Tl₂BaSn₂Te₄ (thallium barium tin telluride) [#12] (+1.5% axial strain in the [010] direction) was studied in PBEsol, where its V/N equals 34.7 A^3/atom.

V₄MnFe₂ intermetallic [#123] was studied in r2SCAN, where its V/N equals 12.8 A^3/atom.

CuTi₂As₃ (copper titanium arsenide) [#115] was studied in WC, where its V/N equals 15.8 A^3/atom.

B₂Fe₂Ge [#65] was studied in r2SCAN, where its V/N equals 9.3 A^3/atom.

Within r2SCAN, CeOSe₂V [#12] is found to have a V/N of 18.7 A^3/atom.

Within r2SCAN, Pb₂SnMg₂Se₅ (lead tin magnesium selenide) [#107] is found to have a V/N of 26.2 A^3/atom.

Within r2SCAN+U, Mn3O(PO4)3 [P21/m] is found to have a V/N of 11.9 A^3/atom.

Within r2SCAN, ordered UGa₁.₅Al₀.₅ [#194] is found to have a V/N of 19.1 A^3/atom.

Al₂Ga₂N₃P [#35] was studied in LDA, where its V/N equals 12.9 A^3/atom.

Ni₂ZnAl₂ intermetallic [#127] was studied in r2SCAN, where its V/N equals 12.7 A^3/atom.

Within r2SCAN+rVV10, Rb₃Mg₂Br₇ (rubidium magnesium bromide) [#139] is found to have a V/N of 31.8 A^3/atom.

Experimentally, SnO2 (P42/mnm) has a volume of 11.92 Å³/atom (diffraction). Within r2SCAN+rVV10, SnO2 [P321] is found to have a V/N of 11.8 A^3/atom.

MgRuSn₂ intermetallic [#63] was studied in r2SCAN, where its V/N equals 19.8 A^3/atom.

Within r2SCAN, Cu4AlSi [P21/m] is found to have a V/N of 12.0 A^3/atom.

Within r2SCAN, Na₂O₈P₂Ti [#147] is found to have a V/N of 13.0 A^3/atom.

Within r2SCAN+rVV10, C₆H₂₄Br₂N₄O₂ [#14] is found to have a V/N of 8.6 A^3/atom.

Ge₂LaPtSn [#107] was studied in r2SCAN+rVV10, where its V/N equals 21.9 A^3/atom.

Measurements on LuRh3B (Pm-3m) find a volume of 14.16 Å³/atom (diffraction). LuRh₃B (lutetium rhodium boride) [#221] was studied in r2SCAN, where its V/N equals 14.2 A^3/atom.

Sc₃TaN₄ (scandium tantalum nitride) [#221] was studied in r2SCAN, where its V/N equals 11.0 A^3/atom.

Within PBEsol, PtNiSi [P3m1] is found to have a V/N of 13.2 A^3/atom.

Sc₂NiIrGa₄ intermetallic [#38] was studied in r2SCAN, where its V/N equals 16.1 A^3/atom.

Within PBEsol, BeS₃TeZn₃ [#160] (Cm ordering, 50% unlike pairs) is found to have a V/N of 19.8 A^3/atom.

Within vdW-DF3-opt2, Zr3CoNi2Al3 [P-62m] is found to have a V/N of 15.7 A^3/atom.

Pt₅Ni₄Au intermetallic [#123] was studied in PBEsol, where its V/N equals 13.5 A^3/atom.

As measured, Na2SrGeS4 (R3c) has a volume of 23.15 Å³/atom (296 K, diffraction). Na2SrGeS4 [R3c] was studied in vdW-DF3-opt2, where its V/N equals 22.9 A^3/atom.

Within MACE-MPA-0 (machine-learned potential), Ca2TiSnO6 [Fm-3m] is found to have a V/N of 12.6 A^3/atom.

In3Al2As4Sb [Imm2] was studied in r2SCAN, where its V/N equals 27.3 A^3/atom.

Experiment gives GaN (P63mc) a volume of 11.52 Å³/atom (diffraction). B1 gallium nitride was studied in r2SCAN, where its V/N equals 9.4 A^3/atom.

Within HSE06, Lu3Ni2Au [P4/mmm] is found to have a V/N of 19.3 A^3/atom.

Pb₃S₂Se₄Sn₃ [#164] was studied in PET-OMAD-S (machine-learned potential), where its V/N equals 26.4 A^3/atom.

Pt₃Hg₂Se₂ (platinum mercury selenide) [#166] was studied in r2SCAN, where its V/N equals 20.4 A^3/atom.

PtCrHfO₆ (platinum chromium hafnium oxide) [#102] was studied in r2SCAN, where its V/N equals 11.0 A^3/atom.